DFT results

Task: estimate the r2SCAN meta-GGA result for a Ge-on-Se substitution in stannite CZTSe (25% Ge).
Answer: lattice constant a 5.606 Å, lattice constant c 11.73 Å, mean distance from the doped site to its 4 nearest neighbours 2.469 Å and change in volume per atom -0.653 %

Task: estimate the r2SCAN meta-GGA result for Y5PtSe4 (space group Fmmm).
Answer: lattice constant a 5.740 Å, lattice constant b 5.741 Å and lattice constant c 29.40 Å

Experimentally, YbTe (Fm-3m) has a = 6.361 Å (NaCl type, 298 K).
Q: What does revPBE+D3 give for ytterbium monotelluride (space group Fm-3m)?
A: The lattice constant a is 6.154 Å.

When Sn2P2S6 (Pc) is measured, a = 6.529, b = 7.485, c = 11.317 Å (on the paper's own axes).
Task: estimate the rVV10 result for Sn2P2S6 (space group Pc).
Answer: lattice constant a 6.674 Å, lattice constant b 7.523 Å, lattice constant c 11.379 Å and cell angle β 124.15 degrees

Q: What does r2SCAN meta-GGA give for a Ta-on-Ge substitution in chalcopyrite zinc germanium arsenide (space group I-42d) (1 in 8)?
A: The lattice constant a is 5.679 Å, the lattice constant c is 11.28 Å, the mean distance from the doped site to its 4 nearest neighbours is 2.490 Å and the change in volume per atom is 0.887 %.

Q: What does HSE06 hybrid DFT give for Ga4TaNb3O16 (space group C2) (-3.6% uniaxial strain along [001])?
A: The lattice constant a is 9.104 Å, the lattice constant b is 11.24 Å, the lattice constant c is 6.485 Å, the density is 6.628 g/cm³, the mean distance to the nearest neighbour is 1.903 Å and the shortest distance from Nb to its first shell of neighbours is 1.881 Å.

Q: What does DFT (PBEsol) give for Pb4Sn2Se5Te (space group P3m1)?
A: The lattice constant a is 4.314 Å, the lattice constant c is 21.18 Å, the density is 7.725 g/cm³, the mean distance to the nearest neighbour is 3.024 Å, the shortest distance from Sn to its first shell of neighbours is 2.974 Å and the longest distance from Sn to its first shell of neighbours is 3.009 Å.

Q: What does r2SCAN meta-GGA give for a Ga-on-Ge substitution in WMoGeSi3 (space group Cmcm) (25% Ga)?
A: The lattice constant a is 4.566 Å, the lattice constant b is 7.932 Å, the lattice constant c is 9.143 Å, the mean distance from the doped site to its 10 nearest neighbours is 2.650 Å and the change in volume per atom is 0.011 %.

As measured, CH5NO2 (Pc) has a = 3.775, b = 4.674, c = 9.095 Å (single crystal, 200 K, single-crystal X-ray diffraction, on the paper's own axes).
Q: What does HSE06+D3 give for CH5NO2 (space group Pc) (at 4 GPa)?
A: The lattice constant a is 3.386 Å, the lattice constant b is 4.461 Å, the lattice constant c is 8.752 Å, the density is 1.585 g/cm³, the mean distance to the nearest neighbour is 1.096 Å and the shortest distance from C to its first shell of neighbours is 1.101 Å.

Q: What does r2SCAN meta-GGA give for Ti4AuC2As (space group P-6m2)?
A: The lattice constant a is 3.137 Å, the lattice constant c is 12.78 Å, the density is 7.435 g/cm³ and the mean distance to the nearest neighbour is 2.291 Å.

Experimentally, CrF3 (R-3c) has a = 4.986, c = 13.214 Å (time-of-flight neutron powder diffraction).
Task: estimate the r2SCAN meta-GGA result for CrF3 (space group R-3c).
Answer: lattice constant a 4.947 Å and lattice constant c 13.251 Å

Measurements on CeCu2Si2 (I4/mmm) find a = 4.1, c = 9.94 Å (ThCr2Si2 type).
Q: What does revTPSS give for CeCu2Si2 (space group I4/mmm)?
A: The lattice constant a is 4.031 Å and the lattice constant c is 9.694 Å.